Calculated properties

## PdPt2F9 (palladium platinum fluoride) (C2)
r2SCAN and PBEsol+U results
static relative permittivity: 19.0

## Ba2ZrTiO6 (barium zirconium titanium oxide) (Fm-3m)
DFT (PBEsol) results
remark: doubtful: two programs disagree under PBEsol
static relative permittivity: 115.1

## Mg2CdZnTe4 (magnesium cadmium zinc telluride) (P-4m2), (110)-plane biaxial strain: +3%
LDA+U results
remark: doubtful
static relative permittivity: 9.8

## spinel CdIn2O4 (Fd-3m), +2% biaxial strain in the (110) plane, other dimensions held
DFT (PBEsol) results
remark: doubtful
static relative permittivity: 12.5

## Na2HPO4·H2O (P-1)
DFT (r2SCAN) results
static relative permittivity: 5.7

## cubic CaSiO3 perovskite (Pm-3m), +3% biaxial strain in the (110) plane
DFT (r2SCAN) results
static relative permittivity: 29.7
observed: unstrained CaSiO3 (wollastonite, P-1): static permittivity = 6.2

## La2YSbO7 (Imma)
DFT (r2SCAN) results
static relative permittivity: 20.2

## rhombohedral Bi2Te3 (R-3m)
r2SCAN and r2SCAN+rVV10 results
static relative permittivity: 74.1
observed: static permittivity = 290 (single crystal, in the basal plane, 15 K, far-infrared reflectivity)